Experiment gives In2S3 (R-3c) a volume of 21.83 Å³/atom (diffraction). With r2SCAN+rVV10, we obtain for monoclinic In2S3 (Cc) an atomic volume of 26 Å3/atom.

Calculations on IrPd5 (P-6m2) with r²SCAN yield an atomic volume of 15 Å3/atom.

Calculations on PtAu8 (I4/mmm) with r²SCAN yield an atomic volume of 17 Å3/atom.

Calculations on SiSe (Cmc21) with optB86b-vdW yield an atomic volume of 24 Å3/atom.

Calculations on tetragonal Au2Ag (I4/mmm) with EAM (force field) yield an atomic volume of 17 Å3/atom.

With r²SCAN, we obtain for orthorhombic TiGe (Cmcm) an atomic volume of 16 Å3/atom.

When ZrIr (Pm-3m) is measured, the volume is 18.26 Å³/atom (diffraction). Calculations on orthorhombic ZrIr (Cmcm) with r²SCAN yield an atomic volume of 18 Å3/atom.

With OFR2, we obtain for orthorhombic MgZn2NiO4 (Cmmm) an atomic volume of 9 Å3/atom.

With r2SCAN+rVV10, we obtain for monoclinic La3CTe2 (C2/c) an atomic volume of 30 Å3/atom.

Calculations on hexagonal LiDySn (P6_3mc) with r²SCAN yield an atomic volume of 23 Å3/atom.

With SevenNet-0 (machine-learned potential), we obtain for monoclinic RbTiSe2 (C2/c) an atomic volume of 34 Å3/atom.

With HSE06, we obtain for rhombohedral CdHg4SeTe4 (R3m) (biaxially strained by +4.5% in the (11-20) plane) an atomic volume of 36 Å3/atom.

Calculations on CaRuF5 (C2/c) with r²SCAN yield an atomic volume of 15 Å3/atom.

With r2SCAN+rVV10, we obtain for triclinic Ga2C2ON4 (P1) an atomic volume of 14 Å3/atom.

In experiments on InSb (F-43m), the volume is 33.85 Å³/atom (diffraction). With r2SCAN+rVV10, we obtain for InSb-IV (Cmcm) an atomic volume of 28 Å3/atom.

Calculations on spinel ZnSc2S4 with PBE0 yield an atomic volume of 21 Å3/atom.

With r²SCAN, we obtain for tetragonal HfZrTi2As2 (I4mm) an atomic volume of 17 Å3/atom.

With BLYP, we obtain for rhombohedral NaLuBi2O6 (R3) an atomic volume of 16 Å3/atom.

With revPBE+D3, we obtain for rhombohedral BiSbTeSe2 (R3m) an atomic volume of 28 Å3/atom.

With PBEsol, we obtain for cubic ZrTaRu2 (Fm-3m) an atomic volume of 16 Å3/atom.

Calculations on PbSn4Se5 (C2/m) (+1.2% biaxial strain in the (001) plane) with PBEsol yield an atomic volume of 27 Å3/atom.

With PET-OMat-S (machine-learned potential), we obtain for MoAu3 (Pmmn) an atomic volume of 17 Å3/atom.

Calculations on Na3NdTm2Te6 (C2/m) with r2SCAN+rVV10 yield an atomic volume of 31 Å3/atom.

Calculations on hexagonal MgGeO2 (P6_3mc) with r2SCAN+rVV10 yield an atomic volume of 14 Å3/atom.

With r²SCAN, we obtain for triclinic AgLiCdSiSeS3 (P1) an atomic volume of 22 Å3/atom.

In experiments on CuInTe2 (I-42d), the volume is 29.33 Å³/atom (diffraction). Calculations on CuInTe2 (I-42d) with r²SCAN yield an atomic volume of 30 Å3/atom.

Calculations on Ba2AgAu3As4 (P-4m2) with r²SCAN yield an atomic volume of 23 Å3/atom.

As measured, CdPo (F-43m) has a volume of 37.01 Å³/atom (diffraction). With r²SCAN, we obtain for CdPo (P42/mnm) an atomic volume of 41 Å3/atom.

With r²SCAN, we obtain for Ca2MnPd4Ge3 (P-4m2) an atomic volume of 19 Å3/atom.

Calculations on tetragonal MgScVS4 (P4_122) with r2SCAN+rVV10 yield an atomic volume of 20 Å3/atom.

Calculations on tetragonal CoRhPt6 (P4/mmm) with r²SCAN yield an atomic volume of 15 Å3/atom.

Calculations on cubic TlTaO3 (Fd-3m) with PBEsol yield an atomic volume of 15 Å3/atom.